Computed values

[r2SCAN meta-GGA] HfO₂ (hafnia) in Pbca: K = 218 GPa; vs experiment: bulk modulus = 220 GPa (at room temperature, by x-ray diffraction under pressure)